Calculated properties

crystal & symmetry & case & expt. & theory & remark & result \\
\hline
amorphous Ge23As7Se39S31 & - & - & - & r²SCAN+rVV10 & a learned potential made the glass & cv (harmonic, 100 K) 0.238 kJ/(kg K); cv (harmonic, 150 K) 0.297 kJ/(kg K); cv (harmonic, 200 K) 0.332 kJ/(kg K); cv (harmonic, 250 K) 0.352 kJ/(kg K); cv (harmonic, 300 K) 0.365 kJ/(kg K); cv (harmonic, 400 K) 0.378 kJ/(kg K) \\
monoclinic Cu₂In₂SeS₃ & No. 5 & - & - & r²SCAN & - & modulus of elasticity in shear 26.2 GPa; elastic modulus 70.0 GPa; Poisson ratio (ν) 0.33; crystallographic density Dx 5.02 g/cm^3; bulk modulus (K) 70.3 GPa; universal anisotropy index A^U 1.0 \\
HoIn & Pm-3m & - & - & r²SCAN & - & N_5d(EF) of Ho in states/(eV·Ho atom) 0.63; N_5s(EF) of In in states/(eV·In atom) 0.054; N_5p(EF) of In in states/(eV·In atom) 0.18 \\
hcp Rb & P63/mmc & - & Rb (Im-3m): volume = 88.23 Å³/atom (77 K, diffraction) & GGA-PBEsol & - & volume 87 Å³/atom \\
Sr3Ca3As4P2 & P-62m & electrons & - & r²SCAN+SOC & The undoped crystal's own electrons and holes change the coefficient by 10 μV/K or more up to 10¹⁸ per cm³ at 600 K and up to 10¹⁹ at 900 K, and the second set's often at heavier doping and lower temperature too. Those values hang on the gap, and on giving electrons and holes the same relaxation time. r2SCAN usually makes a gap too narrow. HSE06 gives these bands a gap of 0.65 eV & maximum S²σ/τ at 300 K 17 ×10¹⁰ W/(m K² s); maximum S²σ/τ at 600 K 49 ×10¹⁰ W/(m K² s); maximum S²σ/τ at 900 K 85 ×10¹⁰ W/(m K² s) \\
rhombohedral Bi₂MgHfO₆ & No. 146 & - & - & r²SCAN & - & square root of the per-axis mean-square displacement (MSD) of Bi at 298 K 0.088 Å; square root of the per-axis mean-square displacement (MSD) of Mg at 298 K 0.082 Å; square root of the per-axis mean-square displacement (MSD) of Hf at 298 K 0.074 Å; square root of the per-axis mean-square displacement (MSD) of O at 298 K 0.093 Å \\
orthorhombic CaAlO(BO₃) & No. 37 & - & - & r²SCAN with HSE06 band edges & only lower bounds & EC − EF at the n-type dopability limit 0.40 eV \\
monoclinic SnSiO₃ & No. 13 & - & - & r²SCAN & - & electron DOS mass mde 2.9 m_e; effective conduction band density of states (300 K) 1.2e+20 cm^-3; splitting between the lowest and second-lowest conduction bands 0.00 eV; valence-band hole effective mass 3.6 m_e; hole density-of-states effective mass 4.7 m_e; VB effective density of states at 300 K 2.6e+20 cm^-3 \\
monoclinic InSbSe & No. 6 & vacancy on the Sb sublattice, Wyckoff site 1a, x = 0.2, y = 0, z = 0.39 & - & r²SCAN+rVV10 with HSE06 band edges & - & ε(0/-1) − Ev 0.63 eV; Ec − ε(0/-1) 0.72 eV \\
monoclinic Ti₁₈Ta₂O₄₁ & No. 5 & - & - & r²SCAN+U & - & modulus of elasticity in shear 59 GPa; elastic modulus 162 GPa \\
Zr6PdSn2 & P-62m & - & - & r²SCAN & - & bulk modulus B 117 GPa \\
rhombohedral K₂SrCdI₆ & No. 146 & - & - & r²SCAN+rVV10 & - & ΔHf -1.4 eV/atom \\
PdAg2Au4 & Cmmm & - & - & r²SCAN & - & DOS at the Fermi level 0.32 per eV per atom \\
HoAu2 & I4/mmm & - & - & r²SCAN & - & reflectance (λ = 450 nm) 39 %; reflectance (λ = 550 nm) 59 %; reflectance (λ = 633 nm) 55 %; reflectance (λ = 650 nm) 55 % \\
tetragonal BaMoO₃ & No. 123 & - & - & r²SCAN+U & - & elastic constant C11 298 GPa; elastic constant C12 107 GPa; elastic constant C13 96.8 GPa; elastic constant C33 402 GPa; elastic constant C44 89.4 GPa; elastic constant C66 85.8 GPa \\
orthorhombic MgCo₅Zn₇ & No. 44 & - & - & r²SCAN & - & fractional change in magnetic moment per fractional change in volume 0.61; bulk modulus (K) 116 GPa \\
orthorhombic Na₃BiSe₄ & No. 65 & - & - & GGA-PBEsol & - & ΔHf -0.6 eV/atom \\
monoclinic AgCd₃Br₈ & No. 12 & - & - & r²SCAN+rVV10 & - & volume 28 Å³/atom \\
rhombohedral Y₃Co₇B₂ & No. 166 & - & - & r²SCAN & - & DOS at the Fermi level 0.34 per eV per atom \\
Mg2ScCu & I4/mmm & - & - & HSE & - & average DOS within approximately ±0.2 eV of the Fermi level 0.583 states/eV per atom \\
tetragonal ZrTi₄Zn & No. 123 & - & - & r²SCAN & - & nearest-neighbour Ti–Zn distance 2.75 Å; smallest titanium–titanium separation d_min 2.83 Å; smallest zirconium–zirconium separation d_min 2.99 Å \\
SnNb2O6 & C2/c & electrons & - & r²SCAN+SOC & - & maximum S²σ/τ at 300 K 15 ×10¹⁰ W/(m K² s); maximum S²σ/τ at 600 K 20 ×10¹⁰ W/(m K² s) \\
monoclinic ordered Sn₀.₂₅Ge₀.₇₅Se & No. 6 & - & - & GW (G₀W₀@PBEsol) & - & computed band gap Eg 1.1 eV \\
monoclinic WMoS₃Se & No. 10 & atomically thin sheet, 1 layer thick & - & HSE06+D3 & - & cleavage energy Ecl 0.4 J m⁻² \\
rhombohedral HfSnS₂ & No. 166 & (112̄0) face, d_slab = 13.9 Å & - & HSE & - & average DOS within approximately ±0.2 eV of the Fermi level 0.407 states/eV per atom \\
monoclinic Cu₂SnS₃ & No. 9 & mobile electrons & - & HSE06+SOC & - & maximum PF/τ at 600 K with a Seebeck coefficient of at least 100 μV/K in magnitude 3.6 ×10¹⁰ W/(m K² s); maximum PF/τ at 900 K with a Seebeck coefficient of at least 100 μV/K in magnitude 9.9 ×10¹⁰ W/(m K² s) \\
cubic BaSrInNbO₆ & No. 216 & holes & - & HSE06+SOC & - & thermoelectric power at 300 K and a carrier density of 1e+18 cm⁻³ 734 uV/K; thermoelectric power at 300 K and a carrier density of 1e+19 cm⁻³ 536 uV/K; thermoelectric power at 300 K and a carrier density of 1e+20 cm⁻³ 340 uV/K; thermoelectric power at 300 K and a carrier density of 1e+21 cm⁻³ 159 uV/K \\
TiFe4Ir & F-43m & - & - & r²SCAN+SOC & - & mL(Ti) with spins along the a direction -0.065 Bohr magnetons; mL(Fe) with spins along the a direction 0.076 Bohr magnetons; mL(Ir) with spins along the a direction 0.143 Bohr magnetons \\
trigonal LiTlPuCl₆ & No. 163 & - & - & r²SCAN+rVV10 & - & VB effective density of states at 300 K 1.3e+20 cm^-3; energy separation to the next valence band of the same spin 0.01 eV; E_VBM − E_VBM(opposite spin) 0.01 eV \\
monoclinic Ba₃Zn₄Ga₂ & No. 12 & - & - & r²SCAN & - & modulus of elasticity in shear 10.3 GPa; elastic modulus 28.0 GPa; Poisson ratio (ν) 0.37; crystallographic density Dx 5.24 g/cm^3; bulk modulus (K) 34.9 GPa; universal anisotropy index A^U 0.31 \\
tetragonal LaPd₆Bi & No. 123 & - & - & HSE & - & computed band gap Eg 0.0 eV \\
ZnMoN2 & P63mc & at 300 K & - & r²SCAN & - & frequency ω at which the normalized cumulative κL of 100 nm grains reaches 50% 165 cm^-1; frequency ω at which the normalized cumulative κL of 100 nm grains reaches 90% 274 cm^-1 \\